| Formula | Symmetry | Case | Functional | Remark | Result | measured |
|---|---|---|---|---|---|---|
| F5K2RbV | Immm | - | hybrid DFT (HSE06) | - | theoretical electronic band gap 2.84 eV | - |
| TaWRh6 | P4/mmm | - | DFT (r2SCAN) | - | reflectivity for light of wavelength 450 nm 66 %; reflectivity for light of wavelength 550 nm 65 %; reflectivity for light of wavelength 633 nm 63 %; reflectivity for light of wavelength 650 nm 63 % | - |
| Tl5YBr8 | P1 | - | r²SCAN+rVV10 | - | volume per atom 32.3 A^3/atom | - |
| Hf3MgMo | P3 | - | DFT (r2SCAN) | - | density ρ 10.38 g/cm³; formation energy ΔE_cp relative to the most competing phases 28 meV/atom; energy of cohesion 5.31 eV atom⁻¹; Fermi-level density of states 0.56 per eV per atom | - |
| Y4C5(110)/ZnSiO3(110) interface | - | - | r²SCAN+rVV10 | this method failed a lab check: work of separation | work of separation (WoS) 1.73 J m-2 | - |
| (NO)2(B2F7)(BF4) | C2 | - | r²SCAN+rVV10 | - | E_form -2.25 eV atom⁻¹ | - |
| Ag2HgSSe3Si | Cm | - | r²SCAN+rVV10 | - | conduction-band effective mass along b 0.13 mₑ; electron effective mass at 20° from the normal to the bc plane 0.23 mₑ; electron effective mass in a direction tilted 20 degrees from the c axis 0.28 mₑ | - |
| Na2Se2 | P63/mmc | - | r²SCAN+rVV10 | - | E_form -0.99 eV atom⁻¹ | formation enthalpy -193.9 kJ/mol for NaSe (reaction calorimetry in liquid ammonia) |
| ordered Ge0.4375Si0.5625 | P1 | - | DFT (r2SCAN) | - | effective mass of electrons 0.35 mₑ | - |
| Ir2NbW | Pmmm | - | SevenNet-0 (machine-learned potential) | - | B_0 272 GPa | - |
| Li3PuSe3 | R-3 | - | hybrid DFT (HSE06) | - | theoretical electronic band gap 2.59 eV | - |
| Bi2MgO6Ti | R3 | - | HSEsol | - | total magnetic moment per atom 0.00 μ_B/atom | - |
| 3R-CS2Ta2 | - | (0001)-oriented surface, top layer S, then Ta | r²SCAN+rVV10 | - | workfunction 5.58 eV | - |
| Mn3Pt | P63/mmc | - | DFT (r2SCAN) | - | normalized volume derivative of the magnetic moment, (V/M)(dM/dV) 0.61; B 118 GPa | Mn3Pt (Pm-3m): bulk modulus 111 GPa |
| Ir2O7Sr2 | Fd-3m | - | DFT (r2SCAN) | the magnetic order is undecided | total magnetic moment per atom 0.09 μ_B/atom | - |
| AgNi2O6Ru | R3 | - | r²SCAN+U | - | opposite-spin valence band edge below the VBM 0.19 eV; E_CBM(opposite spin) − E_CBM 0.53 eV | - |
| CoFe4Mo5O30Sr10 | P1 | - | r²SCAN+U | - | Co 3d PDOS per atom integrated over occupied states 7.1; cobalt 3d band centre (filled states only, valence band top at zero) -3.82 eV; Fe 3d PDOS per atom integrated over occupied states 6.1; iron 3d band centre (filled states only, valence band top at zero) -4.28 eV; Mo 4d PDOS per atom integrated over occupied states 3.4; molybdenum 4d band centre (filled states only, valence band top at zero) -6.11 eV | - |
| MnRh3Y2 | R-3m | - | DFT (r2SCAN) | - | B_0 133 GPa | - |
| AgK2Sb | Cmcm | - | DFT (r2SCAN) | - | volume per atom 34.2 A^3/atom | AgK2Sb (C2221): volume 33.97 Å³/atom (diffraction) |
| CrMn2Rh | P4/mmm | - | DFT (r2SCAN) | - | λ_dip (reflectance) 480 nm; reflectivity at the bottom of the spectral dip 45 % | - |
| B2CrV | P-1 | - | SevenNet-0 (machine-learned potential) | - | B_0 287 GPa | - |
| amorphous Se81Ag19 | - | - | r²SCAN+rVV10 | a learned potential made the glass; this method failed its lab check; its conductivities tend to be low | thermal conductivity at 300 K from Allen-Feldman theory 0.175 W/m-K; thermal diffusivity α at 300 K 0.115 mm²/s | - |
| GaPSiSr2 | P21/m | - | r²SCAN+rVV10 | - | average Sr vibrational frequency ω_av 108 cm-1; average Ga vibrational frequency ω_av 152 cm-1; average Si vibrational frequency ω_av 217 cm-1; average P vibrational frequency ω_av 252 cm-1 | - |
| Cu0.125Ni0.875WO4 | P2/c | random alloy | r²SCAN+U | - | average magnitude of the local Ni spin moment (atomic spheres) 1.70 Bohr magnetons; average magnitude of the local Cu spin moment (atomic spheres) 0.71 Bohr magnetons | - |